Computed values

Within DSH, K3SF in #221 is found to have a calculated bandgap energy of 4.68 eV.
KPbTiTaO6 in R3m was studied in HSE06, where its calculated bandgap energy equals 3.79 eV.
Nb2RhCo2 in #127 was studied in HSEsol, where its calculated bandgap energy equals 0.00 eV.
Within HSE06, Ag4USe5 in #87 is found to have a calculated bandgap energy of 0.00 eV.
Pb2SnO4 in #55 was studied in r2SCAN, where its calculated bandgap energy equals 2.68 eV.
CdGeP2 in #115 was studied in rSCAN, where its calculated bandgap energy equals 0.00 eV. When CdGeP2 (I-42d) is measured, the band gap is 1.72 eV.
ZrRh2IrB in #123 was studied in r2SCAN, where its calculated bandgap energy equals 0.00 eV.
ZrSn2SSe5 in #156 was studied in HSE06, where its calculated bandgap energy equals 1.30 eV.